TaSiN2 (space group P3m1) / DFT (LDA) / density of states within about 0.2 eV of the Fermi energy: 0.680 states/eV per atom / average Fermi velocity: 2.125 10⁵ m/s
A7 Sb, under biaxial strain of -2.25% in the (101̄0) plane / DFT-PBEsol / V/N: 29 Å3/atom; vs experiment: unstrained Sb (R-3m): volume = 30.20 Å³/atom (diffraction)
Hf4Se4Te3S (space group P3m1), sheet, 2 layers / PBE+D3(BJ) / cleavage energy E_cl: 0.4 J m-2
Bi₂O₃ (space group P4̄2₁c, No. 114) / r2SCAN+rVV10 / G: 34 GPa / Young's modulus E: 80 GPa; vs experiment: Bi2O3 (β (tetragonal)): Young's modulus = 90 GPa (490 nm film on fused quartz, (021) oriented, nanoindentation)
Li₃ScBi₂ (space group P3̄m1, No. 164) / DFT-r2SCAN / V/N: 21 Å3/atom
Ir3S8 (space group R-3), (02-21) surface / learned potential, on a structure that it relaxed and DFT didn't / MLIP adsorption energy E_ads of H at the MLIP-relaxed geometry: -0.97 eV / MLIP adsorption energy E_ads of S at the MLIP-relaxed geometry: -1.17 eV / hydrogen adsorption energy minus sulfur adsorption energy with structures relaxed and evaluated by a machine-learning potential: 0.19 eV
Zr₂TiTe₂ (space group I4/mmm, No. 139) / r2SCAN+D4 / calculated density: 6.43 g/cm^3 / energy above the lowest-energy combination of other phases: 49 meV/atom / DOS at the Fermi level: 0.47 per eV per atom
ordered In₀.₅Ga₀.₅S (space group R3m, No. 160), 2D sheet, thickness of 2 layers / PBE+D3(BJ) / cleavage energy E_cl: 0.3 J m-2
BaCu₂O₂ (space group I4/mmm, No. 139) / MS2 / calculated energy gap: 0.0 eV
ordered PdCd₀.₅Zn₀.₅ (space group I4/mmm, No. 139) / DFT-PBEsol / resistivity of a square wire of width 8 nm at room temperature: 12.2 μΩ·cm
SiC₃ (space group P4̄m2, No. 115), under biaxial strain of +3% in the (001) plane / DFT-PBEsol / lowest optical phonon frequency at Γ (imaginary shown as negative): 466.2 1/cm / relative permittivity ε_r (electronic contribution, averaged over directions): 7.196 / n_∞ (orientational average): 2.683
Na₂CaGeO₄ (space group P2₁2₁2, No. 18) / DFT-r2SCAN / magnetic moment: 0.0 Bohr magnetons per atom
alpha-WCl₆ / DFT-r2SCAN / calculated density: 3.41 g/cm^3 / energy above the lowest-energy combination of other phases: -138 meV/atom / cohesive energy: 3.31 eV atom⁻¹; vs experiment: density = 3.52 g/cm³ (rhombohedral, 298 K)
ordered Cd₀.₅Mg₀.₅Te (space group R3m, No. 160) / PET-OMAD-S (machine-learned potential) (remark: without LO-TO splitting) / top zone-centre optical mode: 245 1/cm
Rb₂NaBiCl₆ (space group R3̄, No. 148), temperature: 300 / PET-OMAD, anharmonic (SCPH), at 300 K (on a structure that the potential relaxed and DFT didn't) / MLIP-based SCPH volume V at room temperature: 31.49 Å3/atom
double perovskite Ba₂MnWO₆ / r2SCAN+U / donor d-state share of the VB top or acceptor d-state share of the CB bottom (whichever is smaller): 55 %
double perovskite BaLaMn₂O₆ / DFT-r2SCAN / largest atomic magnetic moment: 2.99 μ_B / volume magnetization μ_0M: 0.69 T / spin polarization ratio at the Fermi energy (absolute value): 100 % / energy gain of the FM state over the most stable alternative spin configuration: 22 meV per magnetic atom; vs experiment: saturation moment per atom = 0.6 μB (A-site ordered perovskite, tetragonal, in 5 T field, magnetization)
ordered SnS₁.₅Se₀.₅ (space group P3m1, No. 156), pressure: 0.5 GPa / PBEsol+D3 / calculated E_g^dir: 0.976 eV
Mg₄PdPt₃ (space group P4/mmm, No. 123) / DFT-PBEsol / ρ_ph(300 K) along the most conductive axis: 2.51 μΩ·cm / resistivity anisotropy ρ_max/ρ_min: 1.54 / resistivity of a square wire of width 8 nm at room temperature: 10.6 μΩ·cm
Li2Zn2Mo3N6 (space group P3m1) / DFT-PBEsol / ΔE_f: -0.6 eV atom⁻¹
LuScN₂ (space group P4/mmm, No. 123) / DFT-HSE06 / calculated energy gap: 0.8 eV
CaNiGe (space group Pnma, No. 62) / DFT-r2SCAN / calculated density: 5.33 g/cm^3 / energy above the lowest-energy combination of other phases: 47 meV/atom / cohesive energy: 4.08 eV atom⁻¹ / DOS at the Fermi level: 0.63 per eV per atom
hexagonal close-packed Y, pressure: 4.5 GPa / BLYP / ρ_0λ within the basal plane: 12.16 10⁻¹⁶ Ω m² / (ρλ)_c: 5.418 10⁻¹⁶ Ω m²
KI (space group Fm3̄m, No. 225) / LAK / calculated energy gap: 4.5 eV; vs experiment: band gap = 6.3 eV
CsCl (space group P6̄m2, No. 187) / r2SCAN+rVV10 / V/N: 41 Å3/atom; vs experiment: CsCl (Pm-3m): volume = 34.84 Å³/atom (diffraction)
Cr₄SiS₈ (space group F4̄3m, No. 216) / DFT-r2SCAN / V/N: 18 Å3/atom
Li₂Si₆O₁₃ (space group Cc, No. 9) / r2SCAN+rVV10 / calculated density: 2.29 g/cm^3 / cohesive energy: 6.24 eV atom⁻¹
c-BN, uniaxial [110] strain of -3% / DFT-PBEsol / calculated E_g^dir: 8.275 eV; vs experiment: BN (hexagonal (layered), P63/mmc): smallest direct gap = 6.42 eV (film, 300 K, photocurrent excitation spectroscopy)
Ba₂ZnH₆ (space group Fm3̄m, No. 225) / DFT (LDA) / magnetic moment: 0.0 Bohr magnetons per atom
YBr₃ (space group R3̄, No. 148) / r2SCAN+rVV10 / V/N: 34 Å3/atom
Zr₃NbBe₃Si₃ (space group Amm2, No. 38) / DFT-r2SCAN / calculated density: 5.30 g/cm^3 / energy above the lowest-energy combination of other phases: 18 meV/atom / cohesive energy: 5.61 eV atom⁻¹ / DOS at the Fermi level: 0.27 per eV per atom
WHfN₂ (space group P6̄m2, No. 187) / PET-OMAD-S (machine-learned potential) / isotropic shear modulus μ (Hill approximation): 187.3 GPa / Hill Young's modulus E_H: 462.9 GPa / c11: 559.3 GPa / c12: 133.9 GPa / c13: 164.8 GPa / c33: 579.5 GPa